Simulation summary

compound & symmetry & case & experiment & theory & result \\
\hline
MgGeAs2 & I-42d & - & - & r2SCAN shifted to the HSE06 gap & computed onset above band gap 0.19 eV; onset of direct absorption at 10 per μm 2.31 eV; direct absorption at 589 nm 4.4 per μm; efficiency of an ideal solar cell 0.5 μm thick by direct absorption 26.5 % \\
As1 Pd1 Sr1 & P6$_3$/mmc & with the lattice vectors of SrPdP & - & r²SCAN & density of states within about 0.2 eV of the Fermi level 0.502 states/eV per atom \\
Ba3Cr2O6 & R-3c & - & - & r2SCAN+U & gap slope with pressure 15.6 meV/GPa; computed gap slope with log volume -1.79 eV; computed least direct gap slope with log volume -0.42 eV; log moment slope with log volume 0.23; hydrostatic bulk modulus 114 GPa \\
H2 Na2 O7 P2 & Fddd & - & volume = 11.21 Å³/atom (diffraction) & r²SCAN & volume 11.0 Å³ per atom \\
Ga2 Hf3 Zn4 & C2/m & - & - & r²SCAN & plasma frequency 4.08 eV; rms Fermi velocity 5.57 ×10⁵ m/s; resistivity times mean free path 17.2 ×10⁻¹⁶ Ω m²; lowest plasma frequency 3.29 eV; highest plasma frequency 5.14 eV; resistivity times mean free path along best axis 12.4 ×10⁻¹⁶ Ω m² \\
Ba7 In13 & P$\bar{3}$m1 & - & - & r²SCAN & mean Bader basin volume (Ba) 30.4 Å³; mean Bader basin volume (In) 33.4 Å³ \\
Cl1 P1 Pb1 Sr1 & Pmm2 & - & - & rVV10 & density 3.861 g/cm³; mean distance to the nearest neighbour 2.780 Å; lattice constant a 4.226 Å; lattice constant b 5.118 Å; lattice constant c 7.184 Å; mean distance from the Cl site to its 2 nearest neighbours 2.821 Å \\
Al2 Au2 Pd3 & C2/m & - & - & r²SCAN & colour CIELAB (L*) 79; colour CIELAB (a*) 3; colour CIELAB (b*) 8; colour CIELAB (C*) 8 \\
Bi2OS2 & P4/nmm & neutral S vacancy, site 2c at 0.25 0.25 0.39, S-rich & - & r2SCAN+rVV10 & unrelaxed formation energy 2.07 eV \\
B2 Cr1 H1 Li1 O6 & C2/c & - & - & r2SCAN+U & largest atomic moment 1.83 μB; magnetisation 0.29 T; lead of parallel spins over the best other order 4 meV per magnetic atom \\
F8 Np1 Rb1 Tl2 & I$\bar{4}$m2 & - & - & r²SCAN & magnetisation 0.10 T \\
K2 Se3 Sn2 & P2$_1$3 & - & - & HSE06 & computed least direct gap 2.36 eV; computed band gap with spin-orbit coupling 2.23 eV \\